formula & symmetry & system & observed & functional & remark & result \\
\hline
fcc Pt & - & +1.5% uniaxial strain along [110] & unstrained Pt (Fm-3m): electron–phonon coupling constant 0.6 (empirical, from tunnelling, Tc and specific heat) & r2SCAN & - & EPC constant λ 0.707; electronic mean free path at T = 300 K 5.024 nm \\
cubic TiSi & Fm$\bar{3}$m & - & - & r2SCAN & doubtful & EPC constant λ 0.212; electronic mean free path at T = 300 K 10.49 nm \\
hexagonal Li$_5$Ba & P6/mmm & - & - & r2SCAN & doubtful & EPC constant λ 0.397 \\
B2 GaRu & Pm$\bar{3}$m & - & - & r2SCAN & - & EPC constant λ 0.508; electronic mean free path at T = 300 K 5.898 nm \\
C15 ZrMo2 & Fd-3m & at 2.5 GPa & - & r2SCAN & - & EPC constant λ 0.292; electronic mean free path at T = 300 K 9.951 nm \\
Ag & Fm-3m & +3% shear strain between [110] and [001] & unstrained Ag (Fm-3m): electron–phonon coupling constant 0.1 (point-contact (transport-like) lambda, free-electron model, point-contact spectroscopy) & r2SCAN & - & EPC constant λ 0.140; electronic mean free path at T = 300 K 49.40 nm \\
fcc Ti & - & - & Ti (P63/mmc): electron–phonon coupling constant 0.38 (by McMillan's formula, from Tc and Debye temperature, mu* = 0.13) & r2SCAN & - & EPC constant λ 1.123; electronic mean free path at T = 300 K 1.703 nm \\
AlB2-type MgB2 & P6/mmm & -1.5% uniaxial strain along [11-20], other dimensions held & unstrained MgB2 (P6/mmm): electron–phonon coupling constant 0.89 (polycrystal, 87.7% dense, by McMillan's formula, McMillan formula with Tc = 39 K) & PBEsol & - & EPC constant λ 0.583; electronic mean free path at T = 300 K 20.04 nm \\
B2 AlRh & Pm$\bar{3}$m & - & - & r2SCAN & - & EPC constant λ 0.116; electronic mean free path at T = 300 K 59.83 nm \\
L12 AlZr$_3$ & - & - & - & r2SCAN & - & EPC constant λ 0.445; electronic mean free path at T = 300 K 4.329 nm \\
hexagonal close-packed Mg & - & +3% biaxial strain in the (10-10) plane & unstrained Mg (P63/mmc): electron–phonon coupling constant 0.35 (empirical, from tunnelling, Tc and specific heat) & PBEsol & - & EPC constant λ 0.265; electronic mean free path at T = 300 K 24.37 nm \\
cubic In$_2$Au & Fm$\bar{3}$m & - & - & r2SCAN & - & EPC constant λ 0.410; electronic mean free path at T = 300 K 15.03 nm \\
ZrAl3 & Pm-3m & on the lattice of ZrIr3 & - & PBEsol & doubtful & EPC constant λ 0.291 \\
W2AgPt & Pmm2 & on the lattice of W2IrPt & - & PBEsol & - & EPC constant λ 0.300; electronic mean free path at T = 300 K 7.885 nm \\
rock-salt ScAs & Fm$\bar{3}$m & - & - & r2SCAN & - & EPC constant λ 0.099; electronic mean free path at T = 300 K 31.22 nm \\
L12 ZrIr3 & Pm-3m & - & - & PBEsol & - & EPC constant λ 0.394; electronic mean free path at T = 300 K 10.38 nm \\